Simulation summary

rhombohedral bismuth selenide by r²SCAN+rVV10 → bulk elastic modulus 34 GPa [expt.: bulk modulus = 53 GPa (rhombohedral tetradymite, 300 K, high-pressure powder XRD)]
PbZrO4 (I4_1/a) by GGA-PBEsol → bulk elastic modulus 170 GPa
Ca2V3O8 (C2/m) by r²SCAN+U+rVV10 → bulk elastic modulus 135 GPa
LaCoNi (Imma) by r²SCAN → bulk elastic modulus 84 GPa
Li2MnTeO6 (R3) by r²SCAN+U → bulk elastic modulus 157 GPa
ScHf2Ni9 (R-3m) by GGA-PBEsol → bulk elastic modulus 189 GPa
HfAuIn2 (P4/mmm) by r²SCAN → bulk elastic modulus 112 GPa
KAlSe2 (I4/mcm) by GGA-PBEsol → bulk elastic modulus 27 GPa
ZnGa3ON3 (P1) by r²SCAN → bulk elastic modulus 169 GPa
Sc4Ir3Zn (R-3m) by r²SCAN → bulk elastic modulus 150 GPa
TaW2Si6 (C222) by r²SCAN → bulk elastic modulus 222 GPa
SrYCuSe2S (Cmcm) by r²SCAN → bulk elastic modulus 58 GPa
Zr6RhSe2 (P-62m) by r²SCAN → bulk elastic modulus 128 GPa
NaTl-type NaIn by r²SCAN → bulk elastic modulus 28 GPa
weberite-type Sm3TaO7 (C222_1) by r²SCAN → bulk elastic modulus 145 GPa
orthorhombic potassium cyanide (Pmmn) by r²SCAN, Reuss's bound, as under hydrostatic pressure → bulk elastic modulus 17 GPa [expt.: KCN (cubic, Fm-3m): bulk modulus = 14.3 GPa (single crystal, 298 K, derived from single-crystal elastic constants)]